As₄Ga₃In₄P₃ in R3m; r2SCAN meta-GGA; formation energy -0.38 eV per atom
BeS₄TeZn₄ in R3m; HSE06 hybrid DFT; calculated smallest direct gap 1.254 eV; hole mass (harmonic mean over directions) 0.313 m_e
Se₂Te in P2₁; r²SCAN+rVV10; formation energy 0.01 eV per atom
alpha-nitrogen in Pa3̄; DD-r²SCANH; calculated band gap 14.82 eV; vs experiment: N2 (Pa-3): optical gap = 8.5 eV (film, 6 K, VUV absorption)
CaO₄Sr₃ in Pm3̄m; r2SCAN meta-GGA; bulk modulus 98 GPa
(100) RhScZn₄ surface in F4̄3m, Rh-terminated, with 2 Zn beneath, from the bulk band edges; HSE06 hybrid DFT; surface electron affinity 3.64 eV
AlN in Fm-3m; LC-ωPBE; calculated band gap 11.65 eV; vs experiment: AlN (wurtzite, P63mc): band gap = 6.2 eV (300 K, direct)
Mn₃Ga (001) on InGaP₂ (100) [zincblende (110)]; r²SCAN+rVV10 (remark: this method failed a lab check: work of separation); work of separation 2.18 J/m²
Rb2V2Br3Cl3 in Pm; r2SCAN meta-GGA (remark: not the ground state); β of the conventional cell 119.3 °
BeF₆Na₂Rb in C2/c; HSE06 hybrid DFT; calculated band gap 3.57 eV
CoVAl in I4mm; HSE06 hybrid DFT; calculated band gap 0.00 eV
MgZrSb in I4/mmm; r2SCAN meta-GGA; bulk modulus 72 GPa
Ag₅Zn in Cm; r2SCAN meta-GGA; mean Bader basin volume (Ag) 17.3 Å³; mean Bader basin volume (Zn) 13.9 Å³
Co₂Na₅O₅ in C2/c; HSE06 hybrid DFT; calculated least direct gap 3.03 eV
tungsten trioxide in Im3̄, electrons in the conduction band; r²SCAN+SOC (remark: The undoped crystal's own electrons and holes change the coefficient by 10 μV/K or more up to 10¹⁸ per cm³ at 900 K, and the second set's often at heavier doping and lower temperature too. Those values hang on the gap, and on giving electrons and holes the same relaxation time. r2SCAN usually makes a gap too narrow. HSE06 gives these bands a gap of 1.89 eV); highest power factor over relaxation time (with a coefficient of at least 100 microvolt per K, 300 K) 16 ×10¹⁰ W/(m K² s)
RbTbTe₃Zn in Cmcm, at 300 K; r²SCAN+rVV10; median speed (heat carriers along the worst direction) 0.90 km/s; median lifetime (heat carriers along the worst direction) 16 ps